Computed values

Compound & Symmetry & Case & Method & Result & measured \\
\hline
RhAsS & Pca2$_{1}$ & - & HSE06 with spin–orbit coupling & undoped Seebeck coefficient (a, 900 K) 343 μV/K; undoped Seebeck coefficient (b, 900 K) 436 μV/K; undoped Seebeck coefficient (c, 900 K) 186 μV/K & - \\
Na2TlCeBr6 & R3 & - & r2SCAN+U & electrons per atom (filled shells, Tl 6s) 2.0; band centre from the valence band top (filled shells, Tl 6s) -3.99 eV; electrons per atom (filled shells, Tl 6p) 0.7; electrons per atom (filled shells, Ce 5d) 1.6; electrons per atom (filled shells, Ce 4f) 1.2; band centre from the valence band top (filled shells, Ce 4f) -0.12 eV & - \\
Ag$_{3}$Pd$_{2}$Ca$_{4}$ & P$\bar{3}$m1 & - & r2SCAN meta-GGA & field gradient Vzz (Pd) -6.33 ×10²¹ V/m²; field gradient's asymmetry (Pd) 0.00; quadrupole coupling size (Pd) 101 MHz; highest NQR line (Pd) 30.3 MHz & - \\
Sc$_{3}$Sb$_{2}$Se & Immm & - & r2SCAN meta-GGA & lowest optical phonon at the zone centre (negative if imaginary) 71.44 cm⁻¹ & - \\
AlPt$_{2}$Sc & P6$_{3}$/mmc & - & GGA-PBEsol & bulk modulus 165 GPa & - \\
Ti$_{6}$C$_{5}$F & C2/m & - & r2SCAN meta-GGA & permittivity at 633 nm (ε1) 6.5; permittivity at 633 nm (ε2) 11 & - \\
CaAsO$_{2}$Cl & P2$_{1}$/m & - & r2SCAN meta-GGA & r2SCAN gap without the coupling 3.97 eV & - \\
C2H3KS3 & P21/c & - & r2SCAN+rVV10 & electron mass within layers 2.3 m_e; electron density of states mass 7.2 m_e; effective density of conduction states at 300 K 4.9e+20 per cm³; distance to the next conduction band 0.00 eV; hole mass 12 m_e; hole mass within layers 23 m_e & - \\
TlAsSe2 & P21/c & - & MS2 & energy of formation -0.22 eV per atom & - \\
AlCa$_{2}$Si(010) & Amm2 & 19.9 Å film & SG4 & density of states within about 0.2 eV of the Fermi level 0.454 states/eV per atom & - \\
BaP8 & P-1 & at 600 K & r2SCAN meta-GGA & frequency below which heat is carried in 100 nm grains (50%) 48 cm-1; frequency below which heat is carried in 100 nm grains (90%) 158 cm-1 & - \\
Ba2CuWO6 & I4/mmm & - & r2SCAN meta-GGA & volume 13.5 Å³ per atom & Ba2CuWO6 (I4/m): volume 13.37 Å³/atom (diffraction) \\
LiZnAsO4·H2O & Pna21 & - & r2SCAN meta-GGA & mean phonon frequency (Li) 429 cm-1; mean phonon frequency (Zn) 185 cm-1; mean phonon frequency (H) 1669 cm-1; mean phonon frequency (As) 330 cm-1; mean phonon frequency (O) 441 cm-1 & - \\
CuFeV & Cmcm & - & r2SCAN with spin–orbit coupling & orbital moments (spins along b, V) -0.023 μB; orbital moments (spins along a, V) -0.025 μB & - \\
RuCuLaSrO$_{6}$ & Pc & - & r2SCAN meta-GGA & volume 12.3 Å³ per atom & - \\
TaScO$_{4}$ & Cmmm & -1% uniaxial strain along [010] & GGA-PBEsol & mean electronic relative permittivity 5.378; long-wavelength refractive index (mean over directions) 2.319 & - \\
As2SeS2 & R-3m & - & r2SCAN+rVV10 shifted to the HSE06 gap & calculated onset above band gap 0.15 eV; onset of direct absorption at 10 per μm 1.57 eV; direct absorption at 589 nm 44 per μm; efficiency of an ideal solar cell 0.5 μm thick by direct absorption 28.8 % & - \\
C$_{20}$H$_{23}$N$_{3}$O$_{6}$S$_{2}$ & P1 & - & r2SCAN with spin–orbit coupling & valence spin splitting 0.00 meV; conduction spin splitting 0.00 meV & - \\
GaPtIrMn & I$\bar{4}$m2 & - & r2SCAN meta-GGA & mean Bader basin volume (Mn) 9.6 Å³; mean Bader basin volume (Ir) 18.5 Å³; mean Bader basin volume (Pt) 18.2 Å³; mean Bader basin volume (Ga) 10.7 Å³ & - \\
Nb$_{2}$ZrCaB$_{8}$ & Immm & - & BEEF-vdW & density of states within about 0.4 eV of the Fermi level 0.162 states/eV per atom & - \\
InMg$_{2}$AgSe$_{4}$ & I$\bar{4}$2m & p-type carriers & r2SCAN with spin–orbit coupling & Seebeck coefficient at 600 K (doping 1e+18 per cm³) 715 μV/K; Seebeck coefficient at 600 K (doping 1e+19 per cm³) 517 μV/K; Seebeck coefficient at 600 K (doping 1e+20 per cm³) 324 μV/K; Seebeck coefficient at 600 K (doping 1e+21 per cm³) 156 μV/K & - \\
ZnAt$_{2}$ & P6$_{3}$mc & - & RS-DDH & calculated smallest direct gap 2.210 eV & - \\
BaSrMgPd & R3m & (11-20) surface, 6.9 Å film & AM05 & density of states within about 0.2 eV of the Fermi level 0.584 states/eV per atom & - \\
AlCr$_{2}$B & P6$_{3}$/mmc & - & mBEEF & calculated band gap 0.00 eV & - \\
InBiS(100) & C2/m & S termination above Bi & r2SCAN+rVV10 & surface energy 0.18 J/m² & - \\
NiCo$_{7}$Fe$_{8}$ & Pm$\bar{3}$m & - & r2SCAN meta-GGA & largest atomic moment 3.10 μB; magnetisation 2.41 T; size of the spin polarisation at Fermi level 52 %; lead of parallel spins over the best other order 105 meV per magnetic atom & - \\
GaSc$_{2}$S$_{4}$ & Fd$\bar{3}$m & - & r2SCAN meta-GGA & mean Bader charge (Sc) 1.80 e; mean Bader charge (Ga) 1.26 e; mean Bader charge (S) -1.22 e & - \\
Mn$_{3}$GeN$_{2}$ & P6$_{3}$/mmc & - & GGA-PBEsol & volume 9.7 Å³ per atom & - \\
NbFe2 & P6222 & - & r2SCAN+rVV10 & net moment 1.43 μB per atom & - \\
Zn$_{2}$Pd$_{4}$La$_{3}$ & C2/m & - & r2SCAN meta-GGA & absorption of a small sphere in water (400 to 700 nm) 20 μm²/μm³; absorption of a small sphere in water (700 to 1350 nm) 6.0 μm²/μm³ & - \\
CuBa$_{2}$N$_{2}$ & I4/mmm & - & r2SCAN meta-GGA & states at the Fermi level per eV per atom of its element (Ba 5d) 0.13; states at the Fermi level per eV per atom of its element (Cu 3d) 0.34; states at the Fermi level per eV per atom of its element (N 2p) 0.42 & - \\
BN & F-43m & Si on B's site next to interstitial H & r2SCAN meta-GGA & binding energy (positive if they attract) (Si_B(+1) + H_i(+1) → Si_B–H_i(+2)) -0.66 eV; binding energy (positive if they attract) (Si_B(+1) + H_i(-1) → Si_B–H_i(0)) 2.22 eV & - \\